r2SCAN+U run on In2MoO5 [Cc] finished: largest atomic moment = 1.07 μB, magnetisation = 0.00 T, lead of parallel spins over the best other order = -3 meV per magnetic atom
r2SCAN+U+rVV10 run on BaCo(PO4)F [P212121] finished: largest atomic moment = 2.58 μB, magnetisation = 0.00 T, lead of parallel spins over the best other order = -5 meV per magnetic atom
DFT-r2SCAN run on CeTiGe2 [P21/m] finished: largest atomic moment = 0.93 μB, magnetisation = 0.01 T, size of the spin polarisation at Fermi level = 6 %
DFT-HSE06 run on Lu2NiRhO6 [P21/c] finished: largest atomic moment = 1.66 μB, magnetisation = 0.107 T, lead of parallel spins over the best other order = 3 meV per magnetic atom
DFT-r2SCAN run on Ba3IrO5 [I4/mmm] finished: largest atomic moment = 1.17 μB, magnetisation = 0.00 T, lead of parallel spins over the best other order = -12 meV per magnetic atom
DFT-r2SCAN run on HoTi2Al [P63/mmc] (remark: 4f moments left out; the magnetic order is undecided) finished: largest atomic moment = 0.34 μB, magnetisation = 0.10 T, size of the spin polarisation at Fermi level = 15 %, lead of parallel spins over the best other order = 1 meV per magnetic atom
DFT-r2SCAN run on Ba2CeTi3H3O6 [P63/mmc] finished: largest atomic moment = 1.14 μB, magnetisation = 0.00 T, size of the spin polarisation at Fermi level = 0.00 %, lead of parallel spins over the best other order = -4 meV per magnetic atom
DFT-r2SCAN run on V2RuAg [Cmmm] finished: largest atomic moment = 1.32 μB, magnetisation = 0.00 T, size of the spin polarisation at Fermi level = 0.00 %, lead of parallel spins over the best other order = -35 meV per magnetic atom
r2SCAN+U run on Ba2SrLa2Cu2Ti3O15 [Pc] finished: largest atomic moment = 0.62 μB, magnetisation = 0.00 T, size of the spin polarisation at Fermi level = 0.00 %, lead of parallel spins over the best other order = -31 meV per magnetic atom
DFT-r2SCAN run on Ti2CuZn [Fm-3m] finished: largest atomic moment = 0.61 μB, magnetisation = 0.33 T, size of the spin polarisation at Fermi level = 15 %
r2SCAN+U run on Zn11Fe2O14 [R3m] finished: largest atomic moment = 4.05 μB, magnetisation = 0.00 T, lead of parallel spins over the best other order = -141 meV per magnetic atom
DFT-r2SCAN run on FeGa [Pmna] finished: largest atomic moment = 2.56 μB, magnetisation = 0.00 T, size of the spin polarisation at Fermi level = 0.00 %, lead of parallel spins over the best other order = -4 meV per magnetic atom
r2SCAN+U run on Y7Cu16WO32 [P1] (remark: the magnetic order is undecided) finished: largest atomic moment = 0.63 μB, magnetisation = 0.14 T, lead of parallel spins over the best other order = -3 meV per magnetic atom
r2SCAN+U run on NiMo2O6 [Pbcn] finished: largest atomic moment = 1.68 μB, magnetisation = 0.00 T, lead of parallel spins over the best other order = -13 meV per magnetic atom
r2SCAN+U run on ferrous oxide [Immm] (remark: the magnetic order is undecided) finished: largest atomic moment = 3.45 μB, magnetisation = 0.00 T; vs observed: FeO (Fm-3m): ordered moment 4.03 μB (for Fe, for the composition Fe₀.₉₉O, at 8 K, by neutron diffraction, on a powder)
DFT-r2SCAN run on VMnC [P21212] finished: largest atomic moment = 2.18 μB, magnetisation = 0.64 T, size of the spin polarisation at Fermi level = 42 %, lead of parallel spins over the best other order = 24 meV per magnetic atom
r2SCAN+rVV10 run on YFeH4 [Cmcm] finished: largest atomic moment = 0.83 μB, magnetisation = 0.24 T, lead of parallel spins over the best other order = 8 meV per magnetic atom
DFT-r2SCAN run on TiMnSi [Pnma] finished: largest atomic moment = 2.92 μB, size of the spin polarisation at Fermi level = 0.00 %
HSEsol run on In8Tc(PF6)7F6 [P-1] (remark: the magnetic order is undecided) finished: largest atomic moment = 1.12 μB, magnetisation = 0.02 T
DFT-r2SCAN run on Sc2AuN [R-3m] (remark: the magnetic order is undecided) finished: largest atomic moment = 0.04 μB, magnetisation = 0.06 T, size of the spin polarisation at Fermi level = 48 %, lead of parallel spins over the best other order = 2 meV per magnetic atom
DFT-r2SCAN run on iron germanide [Pnma] finished: largest atomic moment = 2.28 μB, magnetisation = 0.85 T, size of the spin polarisation at Fermi level = 14 %, lead of parallel spins over the best other order = 27 meV per magnetic atom; vs observed: FeGe (cubic B20, P213): saturation moment per atom 0.5 μB; FeGe (hexagonal, P6/mmm): ordered moment 1.67 μB (for Fe, 4.2 K)
DFT-r2SCAN run on Sr3CaAu [Cm] (remark: the magnetic order is undecided) finished: largest atomic moment = 0.04 μB, magnetisation = 0.01 T, size of the spin polarisation at Fermi level = 2 %
r2SCAN+rVV10 run on Gd3InO6 [R-3] finished: largest atomic moment = 6.84 μB, magnetisation = 0.00 T, lead of parallel spins over the best other order = -4 meV per magnetic atom
DFT-r2SCAN run on Ca3LaMnBi5 [P21/m] finished: largest atomic moment = 4.24 μB, magnetisation = 0.00 T, lead of parallel spins over the best other order = -36 meV per magnetic atom
r2SCAN+U+rVV10 run on nickel tellurite [Pnma] finished: largest atomic moment = 1.69 μB, magnetisation = 0.00 T, lead of parallel spins over the best other order = -26 meV per magnetic atom; vs observed: ordered moment 1.88 μB (for Ni, along b, 2.5 K, neutron powder diffraction)
r2SCAN+rVV10 run on La5Ni2PtGa2Si3BrF [P3m1] (remark: the magnetic order is undecided) finished: largest atomic moment = 0.08 μB, magnetisation = 0.01 T, lead of parallel spins over the best other order = 1 meV per magnetic atom
DFT-r2SCAN run on TaMn6Pd [Amm2] finished: largest atomic moment = 3.88 μB, magnetisation = 0.52 T, size of the spin polarisation at Fermi level = 10 %, lead of parallel spins over the best other order = -61 meV per magnetic atom
DFT-r2SCAN run on calcium chromite [Pmma] finished: largest atomic moment = 2.38 μB, magnetisation = 0.00 T, lead of parallel spins over the best other order = -65 meV per magnetic atom; vs observed: CaCr2O4 (Pnma): ordered moment 2.88 μB (for Cr, 1.5 K, neutron powder diffraction)
r2SCAN+rVV10 run on AuRuF7 [P212121] finished: largest atomic moment = 1.53 μB, magnetisation = 0.00 T, lead of parallel spins over the best other order = -20 meV per magnetic atom
r2SCAN+U run on MgCoAs2O7 [P21/c] finished: largest atomic moment = 2.57 μB, magnetisation = 0.00 T, lead of parallel spins over the best other order = -1 meV per magnetic atom
r2SCAN+rVV10 run on Ce6GaS12 [R-3] (remark: the magnetic order is undecided) finished: largest atomic moment = 0.56 μB, magnetisation = 0.08 T, size of the spin polarisation at Fermi level = 100 %, lead of parallel spins over the best other order = 2 meV per magnetic atom
DFT-r2SCAN run on PuNi3-type PrNi3 (remark: 4f moments left out; the magnetic order is undecided) finished: largest atomic moment = 0.36 μB, magnetisation = 0.10 T, size of the spin polarisation at Fermi level = 38 %, lead of parallel spins over the best other order = 1 meV per magnetic atom; vs observed: saturation moment per atom 0.393 μB